When TiNi2Si2 (space group I4/mmm, tetragonal) is calculated with DFT (r2SCAN), the bulk modulus is 178 GPa.
When CrAgSe4 (space group P2/m, monoclinic) is calculated with MACE-MPA-0 (machine-learned potential), the bulk modulus is 32 GPa.
When Ba3Ga2Sn4 (space group C2/m, monoclinic) is calculated with DFT (r2SCAN), the bulk modulus is 38 GPa.
We ran r2SCAN+rVV10 on Sn2TeSe (space group R3m, rhombohedral) and found that its bulk modulus is 25 GPa.
We ran DFT (r2SCAN) on BaV2O6 (space group Pbcn, orthorhombic) and found that its bulk modulus is 81 GPa. When BaV2O6 (C222) is measured, the bulk modulus is 50 GPa (powder X-ray diffraction in a diamond anvil cell below 4 GPa).
When Ba3PtSb2 (space group Pnma) is calculated with DFT (r2SCAN), the bulk modulus is 33 GPa.
When RhCo3Ni2Al6 (space group I4/mmm, tetragonal) is calculated with DFT (PBEsol), the bulk modulus is 187 GPa.
We ran DFT (r2SCAN) on Er2AlSi3 (space group Pnma, orthorhombic) and found that its bulk modulus is 86 GPa.